{"formula": "SnPtS4", "sg": "P-3m1", "case": "neutral missing sulfur atom (site 1 of 4), cell size N_atoms = 36", "xc": "HSE06+D3(BJ)", "calculated widest band gap in the vicinity of the Fermi level [eV]": 1.307, "calculated E_LUMO − E_HOMO [eV]": 1.307}
{"formula": "hexagonal Rb2GeF6", "sg": "P6_3mc", "xc": "r²SCAN", "remark": "doubtful: the cell isn't fully relaxed", "calculated widest band gap in the vicinity of the Fermi level [eV]": 7.267, "calculated E_LUMO − E_HOMO [eV]": 7.267}
{"formula": "YGaF6", "sg": "Fm-3m", "case": "neutral F vacancy, 32-atom cell", "xc": "GGA-PBEsol", "calculated widest band gap in the vicinity of the Fermi level [eV]": 3.946, "calculated E_LUMO − E_HOMO [eV]": 0.633}
{"formula": "YInAl6N8", "sg": "Pm", "case": "neutral missing nitrogen atom (site 2 of 8), cell size N_atoms = 32", "xc": "B3LYP", "calculated widest band gap in the vicinity of the Fermi level [eV]": 1.977, "calculated E_LUMO − E_HOMO [eV]": 0.698, "net spin magnetization integrated over the cell [μB]": 1, "maximum local spin moment [μB]": 0.104}
{"formula": "CdHgZnS3", "sg": "Pmm2", "xc": "AM05", "calculated widest band gap in the vicinity of the Fermi level [eV]": 0.790, "calculated E_LUMO − E_HOMO [eV]": 0.790}
{"formula": "SnGe2Si3N8", "sg": "R3m", "case": "neutral Ge-on-Si antisite, 28-atom cell", "xc": "r²SCAN", "calculated widest band gap in the vicinity of the Fermi level [eV]": 3.000, "calculated E_LUMO − E_HOMO [eV]": 3.000}
{"formula": "ScZn2BiO6", "sg": "R3", "xc": "vdW-DF-C09", "calculated widest band gap in the vicinity of the Fermi level [eV]": 2.431, "calculated E_LUMO − E_HOMO [eV]": 1.319}
{"formula": "NaIBr2", "sg": "P6_3/mmc", "case": "tellurium substituting for bromine, 1 in every 16 substituted", "xc": "BLYP", "calculated widest band gap in the vicinity of the Fermi level [eV]": 0.726, "calculated E_LUMO − E_HOMO [eV]": 0.000}
{"formula": "Sr3Ti2SnO9", "sg": "P-3m1", "case": "neutral missing oxygen atom (next to 2 Ti), cell size N_atoms = 30", "xc": "HSE", "remark": "doubtful: the moment doesn't fit the electron count, so bands are partly filled on this k-mesh", "calculated widest band gap in the vicinity of the Fermi level [eV]": 2.587, "calculated E_LUMO − E_HOMO [eV]": 0.000, "net spin magnetization integrated over the cell [μB]": 1.5, "maximum local spin moment [μB]": 0.242}
{"formula": "ordered CdSe0.75Te0.25", "sg": "Pc", "case": "antimony substituting for selenium (site 1 of 3), 1 in every 12 substituted", "xc": "revPBE0", "calculated widest band gap in the vicinity of the Fermi level [eV]": 0.835, "calculated E_LUMO − E_HOMO [eV]": 0.000, "maximum local spin moment [μB]": 0.278}
{"formula": "Mg2HgZn2Se5", "sg": "Cm", "case": "neutral Zn vacancy (site 1 of 2), 30-atom cell", "xc": "r²SCAN", "remark": "doubtful: the moment doesn't fit the electron count, so bands are partly filled on this k-mesh", "calculated widest band gap in the vicinity of the Fermi level [eV]": 1.106, "calculated E_LUMO − E_HOMO [eV]": 0.000}
{"formula": "AgAl3As2Te2", "sg": "P-4m2", "case": "zinc substituting for silver, 1 in every 4 substituted", "xc": "r²SCAN", "calculated widest band gap in the vicinity of the Fermi level [eV]": 1.231, "calculated E_LUMO − E_HOMO [eV]": 0.000}
{"formula": "CdHgZnSe3", "sg": "P1", "case": "indium substituting for mercury (site 2 of 2), 1 in every 4 substituted", "xc": "HSE", "calculated widest band gap in the vicinity of the Fermi level [eV]": 0.831, "calculated E_LUMO − E_HOMO [eV]": 0.000}
{"formula": "ordered PbS0.75Se0.25", "sg": "P2/m", "case": "neutral selenium-on-sulfur antisite defect (site 1 of 3), cell size N_atoms = 32", "xc": "MS1", "calculated widest band gap in the vicinity of the Fermi level [eV]": 0.452, "calculated E_LUMO − E_HOMO [eV]": 0.452}
{"formula": "W3MoSSe7", "sg": "Pm", "case": "bismuth substituting for selenium (site 6 of 7), 1 in every 14 substituted", "xc": "HSE", "remark": "doubtful: the moment doesn't fit the electron count, so bands are partly filled on this k-mesh", "calculated widest band gap in the vicinity of the Fermi level [eV]": 0.996, "calculated E_LUMO − E_HOMO [eV]": 0.000, "net spin magnetization integrated over the cell [μB]": 0.500, "maximum local spin moment [μB]": 0.092}
{"formula": "CdZn3Se4", "sg": "Cm", "case": "Mg substituting for Zn (site 1 of 3), 1 in 12", "xc": "r²SCAN", "calculated widest band gap in the vicinity of the Fermi level [eV]": 1.605, "calculated E_LUMO − E_HOMO [eV]": 1.605, "measured": "CdZn3Se4 (alloy, F-43m): band gap = 2.46 eV (film, 15 K, photoluminescence)"}